DFT results

DFT-r2SCAN predicts that tetragonal Pa2Co4GaP3 (P-4m2, #115) has a DOS at the Fermi level (SOC included) of 0.37 per eV per atom. HSE06+SOC predicts that free carriers (electrons) in monoclinic CuAuSe4 (P2_1/m, #11) has a maximum PF/τ at 600 K of 15 ×10¹⁰ W/(m K² s) and a maximum PF/τ at 900 K of 27 ×10¹⁰ W/(m K² s). DFT-PBEsol gives hexagonal lead(II) telluride (P6_3/mmc, #194) an atomic volume of 41 A^3/atom. In the lab, PbTe (Fm-3m) shows a volume of 33.73 Å³/atom (diffraction). r2SCAN+rVV10 predicts that the (0001) surface plane of rhombohedral HgGa2Se2 (R-3m, #166) (terminated by half a plane of Hg, with Se beneath) has a cleavage energy Ecl of 35.2 meV/Å^2 and a half the trace of the surface stress tensor (tensile positive) of -0.2 N/m. DFT-r2SCAN gives a self-trapped hole in Ba2CaC6O6N6 (R-3) a self-trapping energy of 0.76 eV, a height of the level above the top of the valence band of 2.02 eV and an energy cost of the lattice distortion of 1.26 eV. r2SCAN+rVV10 predicts that orthorhombic BaLaAgS3 (Cmcm, #63) (remark: without LO-TO splitting) has an ω_max(Γ) of 275 1/cm. r2SCAN shifted to the HSE06 gap gives Rb4PdSi2O7 (P-1) an index of refraction at 589 nm along a principal axis tilted 37° from b of 1.60, a refractive index at 589 nm for light polarized at 27° to a of 1.62 and a n (λ = 589 nm, E at 49° to c) of 1.75. DFT-r2SCAN predicts that monoclinic CoNi2 (Cm, #8) has a net magnetization of 1.1 μB/atom. DFT-r2SCAN predicts that monoclinic AuGeSiP3 (Cm, #8) (at 600 K) (remark: metallic, and in good metals electrons carry most of the heat; the lattice part leaves out scattering by electrons, so may be too high) has an intragrain lattice thermal conductivity along a for a grain size of 100 nm of 1.1 W/m-K, a single-grain lattice thermal conductivity κl (b axis, 100 nm grain) of 3.6 W/m-K and a single-grain lattice thermal conductivity κl (c axis, 100 nm grain) of 1.1 W/m-K. DFT-HSE06 gives Cl on O's site in Sc(TeO3)F (Pnna) (site 8e at 0.05 0.16 0.35) a charge-state transition level (+/0) referenced to the VBM of 2.92 eV, a charge-state transition level (+/0) under the CBM of 1.67 eV, a charge-state transition level (0/-) referenced to the VBM of 2.95 eV and a charge-state transition level (0/-) under the CBM of 1.64 eV. r2SCANh gives tetragonal strontium peroxide (I4/mmm, #139) (-2% uniaxial strain along [100]) a calculated Eg of 4.3 eV. r2SCAN with HSE06 band edges gives Nb on Si's site in MgSiAsP (I212121) a ZPL position for electron capture by a center of charge +1 of 1.02 eV, a structural relaxation energy after a defect of charge +1 captures an electron of 0.13 eV, an average phonon energy ⟨ħω⟩ for electron trapping at a defect of charge +1 of 35 meV, a S (Huang–Rhys, lower bound) for e⁻ capture at q = +1 of 3.7, a classical energy barrier to non-radiative electron capture by the defect in charge state +1 of 1.47 eV and a PL peak position for radiative electron capture by the +1 charge state of 0.88 eV. r2SCAN+SOC gives hexagonal ScFe4B (P6/mmm, #191) a MAE/V of -0.90 MJ/m³, a magnetocrystalline anisotropy (MCA) of -0.10 meV per magnetic atom and a spin part of the magnetisation of 1.30 T. r2SCAN shifted to the HSE06 gap predicts that rhombohedral thallium indium disulfide (R-3m, #166) has a no(589 nm) of 3.14 and an index of refraction along c at a wavelength of 589 nm of 3.76. When TlInS2 (C2/c) is measured, the refractive index is 2.7 (at 700 nm, in the basal plane, 300 K, reflection and transmission) and the refractive index is 2.56 (in the basal plane, 300 K, Wemple-DiDomenico fit to the index from reflection and transmission). DFT-r2SCAN predicts that hexagonal Zr2NiAl3 (P6_3/mmc, #194) has an avg. Bader charge (Zr) of 1.07 e, an avg. Bader charge (Ni) of -2.12 e and an avg. Bader charge (Al) of -0.01 e. PBE0 predicts that monoclinic Rb3LaF6 (P2_1/c, #14) (remark: the crystal is unstable) has a reaction energy for HF release by water vapor of 0.91 eV per HF. DFT-PBEsol predicts that trigonal GaAlAs2 (P3m1, #156) (+1.5% biaxial strain in the (0001) plane) has a lowest q = 0 optical phonon frequency ν_opt (minus sign if imaginary) of 61.29 1/cm, an average lattice thermal conductivity at 300 K of 32.68 W/m-K, a κ_lat ⊥ c at 300 K of 34.63 W/m-K and a direction-averaged lattice contribution to the thermal conductivity at 300 K with every element isotopically pure of 33.13 W/m-K. Measurements on unstrained Al0.5Ga0.5As (alloy, F-43m) find a thermal conductivity of 11 W/(m K) (alloy). DFT-r2SCAN gives tetragonal CeFeGe3 (I4mm, #107) a ΔEf of -0.4 eV per atom. r2SCAN+rVV10 gives monoclinic C26H19N3O6 (C2, #5) a hull distance of 211 meV/atom, a cohesion energy of 5.33 eV per atom and a ρ_calc of 1.46 g/cm³. DFT-r2SCAN predicts that the Mössbauer hyperfine parameters of 119Sn in tetragonal Rh5Zn2Sn (I4/mmm, #139) has a Sn isomer shift δ (vs. CaSnO3 or SnO2) of 1.33 mm/s, a quadrupole splitting ΔEQ of Sn of 0.19 mm/s, an electric field gradient Vzz at Sn of -2.35 ×10²¹ V/m² and an electric field gradient asymmetry η at the tin nucleus of 0.00. r2SCAN+rVV10 gives monoclinic Mg6PdBi3 (P2_1/m, #11) an avg. Bader vol. (Mg) of 8.7 Å3, an avg. Bader vol. (Pd) of 52.6 Å3 and an avg. Bader vol. (Bi) of 50.7 Å3. r2SCAN+U predicts that WPO5 (P212121) has a magnetisation μ0M of 0.11 T. DFT-PBEsol predicts that orthorhombic Sc3RhGaAl2SnGe (Imm2, #44) has a N(E) within ~0.4 eV of EF of 0.359 states/eV per atom and an energy relative to the Pm ordering of 6.451 meV/atom. DFT-r2SCAN predicts that tetragonal gallium monoxide (P4_12_12, #92) (at 300 K) has a frequency at which the normalised accumulated lattice thermal conductivity reaches 50% of 50 1/cm and a frequency at which the normalised accumulated lattice thermal conductivity reaches 90% of 143 1/cm.